With r²SCAN, we obtain for CuTa2O6 (P-1) (at 600 K) a median free path (heat carriers) of 16 nm, a median speed (heat carriers) of 2.6 km/s and a median lifetime (heat carriers) of 6.0 ps.
Calculations on 1L ZrS3 in contact with Pb(111) with r2SCAN+rVV10 yield a unrelaxed work of separation of 0.422 J/m², a spacing of 3.31 Å, a work function of the contact of 3.83 eV and a change of vacuum level on adding the sheet of 0.896 eV.
Calculations on GaFe3Ge2 (P6/mmm) with r²SCAN yield a mean linear thermal expansion (1000 K) of 12.6 ppm/K and a mean linear thermal expansion (1300 K) of 12.8 ppm/K.
With r²SCAN, we obtain for Au5Pd2La4 (P2/m) a nearest neighbours (Pd–Pd) of 2.67 Å, a nearest neighbours (Pd–Au) of 2.73 Å, a nearest neighbours (Au–Au) of 2.87 Å and a nearest neighbours (La–Pd) of 3.02 Å.
With r²SCAN, we obtain for Hg2Pt (P4/mmm) a states at Fermi level with spin-orbit coupling of 0.30 per eV per atom.
Calculations on CuAuF6 (R-3) with PBEsol+DMFT yield a largest lasting moment of a d shell in the paramagnet of 0.354 μB and a largest instantaneous moment of a d shell of 0.983 μB.
With RS-DDH, we obtain for Cu2PbO2 (I41/amd) a calculated band gap of 1.48 eV. As measured, Cu2PbO2 (C2/c) has a band gap of 1.7 eV (powder, optical measurement).
With HSE, we obtain for a chemically disordered alloy of Hf0.75Nb0.25O2 (P21/c) a calculated band gap of 1.53 eV.
Calculations on AgNi(O2)2 (P-1) with r2SCAN+U (remark: metallic, and in good metals electrons carry most of the heat) yield a bulk over shear modulus of 2.79, a longitudinal sound speed of 5.68 km/s, a transverse sound speed of 2.79 km/s, a mean sound speed of 3.14 km/s, a Debye temperature of 423 K and a minimum lattice thermal conductivity of 1.3 W/(m K).
Calculations on a sheet of USb2O6 (C2/m) (2 layers) with HSE06+D3(BJ) yield a surface electron affinity of 3.39 eV.
Calculations on SrLaPt10 (Pmmm) with r²SCAN yield a mean interband ε2 from 800 to 2500 nm of 45.
Calculations on Zn27W7.9Ge4.8O60.3 glass with r2SCAN+rVV10 (remark: a learned potential made the glass; this method failed its lab check; its conductivities tend to be low) yield a Allen-Feldman thermal conductivity at 300 K of 0.623 W/(m K) and a thermal diffusivity at 300 K of 0.252 mm²/s.
With r²SCAN, we obtain for Mg3Zn4Ga4 (Immm) (remark: metallic, and in good metals electrons carry most of the heat) a bulk over shear modulus of 2.85, a longitudinal sound speed of 4.14 km/s, a transverse sound speed of 2.02 km/s, a mean sound speed of 2.27 km/s, a Debye temperature of 262 K and a minimum lattice thermal conductivity of 0.68 W/(m K).
Calculations on K2NaGaAs2 (Ibam) with HSE yield a calculated band gap of 1.70 eV.
Calculations on InGa2S4 (Pm) with r2SCAN+D3(BJ) yield an energy of formation of -0.72 eV per atom.
Calculations on Ga3Au4CaBa2 (P-4m2) with r²SCAN yield an energy of formation of -0.65 eV per atom.
With OFR2, we obtain for TiMnPtZn (I-4m2) (remark: doubtful: it includes the strain energy of another functional's geometry) an energy of formation of -0.45 eV per atom.
With r²SCAN, we obtain for ZrPdF6 (R-3) (remark: without LO-TO splitting) a top optical phonon of 618 cm⁻¹.
With r²SCAN, we obtain for a (310)-oriented Ga3Fe7 surface (C2/m) a work function of 4.46 eV.
With r²SCAN, we obtain for Sn2BaIF5 (Pmma) a volume of 20.5 Å³ per atom.
Calculations on Ir2SrB2N (I4/mmm) (at 5 GPa) with HSE yield a density of states within about 0.2 eV of the Fermi level of 0.207 states/eV per atom.
Calculations on In3AlMo2Sc (Cm) with r2SCAN+D3(BJ) (remark: doubtful: it includes the strain energy of another functional's geometry) yield an energy relative to the Fmm2 order of 2.356 meV/atom.
With r2SCAN+rVV10, we obtain for BPH4 (Pmma) a calculated band gap of 4.93 eV.
Calculations on Al3In2RhLa3 (P-62m) with r²SCAN yield a unscreened plasma energy of free electrons of 2.56 eV, a least unscreened plasma energy over polarisations of 1.83 eV, a lowest plasmon of 12.69 eV, a sunlight absorbed by an opaque piece of 45 %, a daylight through a 10 nm film of 23 % and a width of hyperbolic range of 0.00 eV.
Calculations on ordered Ba0.5Sr1.5Ag (C2/m) with r²SCAN yield a cohesive energy of 2.38 eV/atom and a density of 4.03 g/cm³.
Calculations on interstitial oxygen (O_{i}) in Mg6GeO8 (Fm-3m) with r2SCAN with HSE06 band edges yield an emission width at 300 K (hole capture at charge -1) of 0.97 eV.
With r²SCAN, we obtain for ordered Ba0.8Ca0.2ZrO3 (P4/mmm) a distance to the next valence band of 0.00 eV.
Calculations on IrIn2BiO8 (Cmmm) with r²SCAN yield a rms displacement along one axis at 0 K (Bi) of 0.027 Å, a rms displacement along one axis at 0 K (In) of 0.033 Å, a rms displacement along one axis at 0 K (Ir) of 0.025 Å and a rms displacement along one axis at 0 K (O) of 0.057 Å.
Calculations on a nickel-on-zinc substitution (Ni_{Zn}) in AlZn2CuS4 (I-42m) with r2SCAN with HSE06 band edges yield an emission width at 300 K (hole capture at charge -1) of 0.25 eV.
Calculations on the Mössbauer hyperfine parameters of 121Sb in AuMgSb (F-43m) with r²SCAN yield an isomer shift against InSb (Sb) of 0.33 mm/s and a quadrupole coupling (Sb) of 0.00 mm/s.
Calculations on Ca on Zr's site in Zr3TiO8 (I-42m) with r2SCAN, against HSE06's band edges yield a defect's acceptor level, above the valence-band top of 1.02 eV, a defect's deepest level, from the nearer band edge of 1.02 eV, a peak of the defect's emission of 2.99 eV and a defect's classical barrier to capture of 1.56 eV.
Calculations on Y5GeP4 (I4/m) with r²SCAN yield an elastic constant (C11) of 173 GPa, an elastic constant (C12) of 46.7 GPa, an elastic constant (C13) of 32.7 GPa, an elastic constant (C33) of 193 GPa, an elastic constant (C44) of 36.2 GPa and an elastic constant (C66) of 52.7 GPa.